Simulation summary

Crystal & Symmetry & System & experiment & Method & Remark & Result \\
\hline
orthorhombic AuSbS2 & Pnma, No. 62 & - & - & r2SCAN+D3(BJ)-ATM & - & average volume per atom 23 Å3/atom \\
monoclinic Ca-Rh-Zn-Sn compound Ca2Rh2ZnSn3 & Cm, No. 8 & 119Sn Mössbauer spectroscopy & - & r2SCAN & - & mean isomer shift δ with respect to CaSnO3 or SnO2 1.80 mm/s \\
Ru & - & - & C33 = 624 GPa, C44 = 189.2 GPa (hexagonal, single crystal, 293 K, ultrasonic), C66 = 187.4 GPa (hexagonal, single crystal, 298 K) & revPBE+D3 & - & elastic stiffness c33 713 GPa; elastic stiffness c44 208 GPa; elastic stiffness c66 217 GPa \\
tetragonal La-Ag-Al compound La2Ag5Al3 & P-4m2, No. 115 & - & - & r2SCAN & - & average La Bader charge 1.50 e; average Ag Bader charge -0.75 e; average Al Bader charge 0.24 e \\
monoclinic SrCu(SeO3)2 & C2/c, No. 15 & at T = 300 K & - & r2SCAN & - & frequency at 50% cumulative lattice thermal conductivity for 100 nm grains 60 cm⁻¹; frequency at 90% cumulative lattice thermal conductivity for 100 nm grains 204 cm⁻¹ \\
trigonal iron gallium ruthenium oxide (FeGaRuO6) & P-31c, No. 163 & - & - & r2SCAN+U & - & slope of ln(magnetic moment) vs. ln(volume) 0.27; modulus of hydrostatic compression 188 GPa \\
CsU(AsO4)2 & P-3m1 & - & - & r2SCAN+U & - & magnitude of ms(U) with SOC 0.82 μ_B \\
Be2In2O5 on a GaN substrate & - & - & - & r2SCAN with hybrid band edges & a learned potential made the glass; this method failed a lab check: barrier for electrons & conduction band lineup (Be2In2O5 measured from GaN) -0.608 eV \\
rhombohedral yttrium phosphide (Y2P) & R-3m, No. 166 & - & - & r2SCAN+rVV10 & - & shear modulus of elasticity 30.6 GPa; modulus of elasticity 78.0 GPa; Poisson's ratio 0.28; ρ 4.21 g/cm^3; modulus of hydrostatic compression 58.1 GPa; universal anisotropic index 0.41 \\
tetragonal cobalt nickel silver nitride (CoNi2AgN) & P4/mmm, No. 123 & - & - & r2SCAN + SOC & - & silver orbital moment m_orb for S ∥ a -0.003 μ_B; nitrogen orbital moment m_orb for S ∥ a 0.004 μ_B \\
Fm-3m Ca(111) on I4/mcm CuAl2(101), fit 2 & - & - & - & r2SCAN+rVV10 & - & work per unit area to separate the interface into two free surfaces 1.92 J m⁻²; shortest nearest-neighbor distance across the interface 2.83 Å; Φ(Ca) − Φ(CuAl2) -1.57 eV \\
monoclinic Hg4SiSe6 & Cc, No. 9 & - & - & r2SCAN+rVV10 & - & avg. Bader vol. (Hg) 25.0 Å³; avg. Bader vol. (Si) 7.8 Å³; avg. Bader vol. (Se) 30.2 Å³ \\
monoclinic Ca4LaO(BO3)3 & Cm, No. 8 & - & - & r2SCAN+D4 & - & calculated smallest valence-to-conduction band separation at the same k-point 4.99 eV \\
triclinic SrCa7Mn6Ti2O22 & P1, No. 1 & - & - & r2SCAN+U & - & intraband plasma frequency 1.47 eV; root-mean-square Fermi velocity 4.63 ×10⁵ m/s; ρλ 111 ×10⁻¹⁶ Ω m²; minimum plasma frequency 1.25 eV; ħω_p (max) 1.76 eV; resistivity × MFP along the best axis 86.0 ×10⁻¹⁶ Ω m² \\
La2IrPdAg & P4/nmm & - & - & r2SCAN & - & shortest La–Ir bond length 2.73 Å; shortest Pd–Ag bond length 2.89 Å \\
double perovskite Sr2InSbO6 & - & free carriers (electrons) & - & r2SCAN + SOC & - & S at carrier concentration 1e+18 cm⁻³ and T = 600 K -458 uV/K; S at carrier concentration 1e+19 cm⁻³ and T = 600 K -264 uV/K; S at carrier concentration 1e+20 cm⁻³ and T = 600 K -100 uV/K \\
cubic V-Ga-Ni-Pd compound V12Ga2NiPd & Fm-3, No. 202 & - & - & MACE-MPA-0 (machine-learned potential) & - & G_Hill 51.27 GPa; Young's modulus (Voigt–Reuss–Hill average) 135.9 GPa; maximum zone-centre vibrational frequency of the computational cell 172.2 cm⁻¹; mixing enthalpy with respect to Pm-3 V6GaNi and Pm-3 V6GaPd -1.355 meV per atom; Poisson's ratio from the Hill-averaged bulk and shear moduli 0.326; polycrystalline P-wave velocity 5.289 km s⁻¹ \\
monoclinic palladium fluoride (PdF2) & P21/c, No. 14 & - & - & HSE06 & - & calculated single-layer band gap 3.17 eV \\
B1 MgO (100) contacted by cubic TiW (100) [bcc (100)] & - & - & - & r2SCAN+rVV10 with HSE06 band edges & this method failed a lab check: a barrier's change between two metals on one substrate & Schottky barrier Φn 1.94 eV; Schottky barrier Φp 4.75 eV \\
half-Heusler TaPtGa & - & at T = 300 K & - & r2SCAN & - & phonon frequency at which cumulative κ_lat reaches 50% of the total 74 cm⁻¹; phonon frequency at which cumulative κ_lat reaches 90% of the total 142 cm⁻¹ \\
zinc-blende MgS & - & - & - & PBEsol, with HSE06's band energies & - & share of electron resistivity from LA and TA phonon scattering (nearest 5%) 25 %; electron transport relaxation time τe 37 fs; μe (best axis, full e–ph matrix elements) 230 cm²/Vs; n-type Seebeck coefficient magnitude predicted by that model for 10¹⁸ carriers/cm³ 290 uV/K; n-type density-of-states effective mass from HSE06 bands 0.28 mₑ; acoustic-phonon contribution to the hole resistivity, to the nearest 5% 40 % \\
tetragonal Sr-Ga-Bi compound Sr5Ga2Bi & I4/mcm, No. 140 & - & - & r2SCAN & - & magnetization M 0.3 Bohr magnetons per atom \\
orthorhombic NaLiPo & Pnma, No. 62 & - & - & r2SCAN + SOC & - & valence-band spin-splitting energy 0.00 meV; linear spin-splitting coefficient for holes 0.00 eV Å; SOC-induced conduction-band spin splitting 0.00 meV; conduction-band spin-splitting coefficient α 0.00 eV Å \\
orthorhombic Ca-Mg-Zn compound CaMg3Zn4 & Pmma, No. 51 & - & - & r2SCAN & - & average Ca Bader charge 1.31 e; average Mg Bader charge 1.41 e; average Zn Bader charge -1.38 e \\
orthorhombic CuGa2AsSe2 & Cmc21, No. 36 & - & - & r2SCAN & - & shortest Cu–As bond length 2.34 Å; shortest Ga–As bond length 2.37 Å; shortest Cu–Se bond length 2.45 Å \\
orthorhombic tantalum titanium vanadium nitride (TaTiV2N4) & Pmm2, No. 25 & - & - & HSE06 & - & calculated Eg 0.0 eV \\
HgGa4As4S & R3m & electrons & - & HSE06 + SOC & - & maximum PF/τ at room temperature 1.0 ×10¹⁰ W/(m K² s); maximum PF/τ at 600 K 2.7 ×10¹⁰ W/(m K² s); maximum PF/τ at 900 K 6.5 ×10¹⁰ W/(m K² s) \\
triclinic C22H30CoN12O8 & P-1, No. 2 & - & - & r2SCAN+rVV10 & - & E above hull 190 meV per atom; E_coh 4.75 eV per atom; ρ 1.67 g/cm^3 \\
orthorhombic Y-Cr-In compound Y2Cr2In & Cmmm, No. 65 & - & - & HSE06 & - & average volume per atom 22 Å3/atom \\
triclinic CoMoO3(SeO3)·H2O & P-1, No. 2 & - & - & r2SCAN+U & - & shear modulus of elasticity 33.0 GPa; modulus of elasticity 83.7 GPa; Poisson's ratio 0.27; ρ 4.26 g/cm^3; modulus of hydrostatic compression 53.4 GPa; universal anisotropic index 1.1 \\
hexagonal scandium palladium antimonide (Sc6PdSb2) & P-62m, No. 189 & - & - & r2SCAN & - & calculated Eg 0.0 eV \\
hexagonal gallium aluminum selenide (Ga3AlSe4) & P63mc, No. 186 & at T = 600 K & - & r2SCAN+rVV10 & - & median mean free path of heat-carrying phonons 50 nm; median velocity of the phonons responsible for heat conduction 2.1 km s⁻¹; median heat-carrier lifetime 19 ps \\